Simulation summary

1. CdZnSSe (space group R3m): PET-OMAD-S (machine-learned potential) bulk modulus B_0 59 GPa
2. T2-MgAl₂C₂ (space group P3̄m1), -1% [112̄0] uniaxial strain: PBEsol bulk modulus B_0 141 GPa
3. EuCuAs (space group P63/mmc): r2SCAN bulk modulus B_0 70 GPa
4. CoAl₅ (space group P2/m): PBEsol bulk modulus B_0 112 GPa
5. MnCoAs (space group P-62m): r2SCAN+rVV10 bulk modulus B_0 137 GPa
6. ordered NiGe₀.₅Si₀.₅ (space group Pmm2): MACE-MPA-0 (machine-learned potential) (remark: doubtful) bulk modulus B_0 157 GPa
7. SnGe (space group P-3m1): PBEsol bulk modulus B_0 49 GPa
8. ReIrB₂ (space group P6̄m2): r2SCAN bulk modulus B_0 349 GPa
9. BeZnS₂ (space group P3m1), +1% [0001] uniaxial strain: PBEsol bulk modulus B_0 84 GPa
10. cubic BAs (space group F-43m), +3% uniaxial strain along [111]: PBEsol bulk modulus B_0 127 GPa; vs observed: unstrained BAs (zinc blende, F-43m): bulk modulus = 148 GPa
11. Eu₃Be₂Si₄ (space group P6̄2m): r2SCAN bulk modulus B_0 69 GPa
12. Ba2HfNbO6 (space group P4/mmm): SevenNet-0 (machine-learned potential) bulk modulus B_0 155 GPa